First-principles data

Crystal, Symmetry, Case, lab value, Functional, Result
hexagonal chromium disilicide, -, "Te-for-Cr substitution, substitution level 1/9", "undoped CrSi2 (hexagonal C40, P6222): band gap 0.4 eV (quoted from earlier experiments)", sX-LDA, theoretical widest gap near the Fermi level 0.327 eV; theoretical gap between filled and empty levels 0.327 eV
NbRb3Se3Te, "R3m, no. 160", "neutral Nb on the Te site, 32-atom supercell", -, HISS, theoretical widest gap near the Fermi level 1.786 eV; theoretical gap between filled and empty levels 1.786 eV; net spin moment of the cell 5 μB; largest spin moment on one atom 2.850 μB
trigonal selenium, -, "substitutional Al impurity, dopant: Al, 5.56%", "undoped Se (hexagonal (grey, metallic), P3121): band gap 1.79 eV (300 K)", TASK, theoretical widest gap near the Fermi level 0.549 eV; theoretical gap between filled and empty levels 0.000 eV
AgAl2LiSe4, "I-4, no. 82", "Cd-for-Ag substitution, substitution level 1/4", -, vdW-DF3-opt2, theoretical widest gap near the Fermi level 1.658 eV; theoretical gap between filled and empty levels 0.000 eV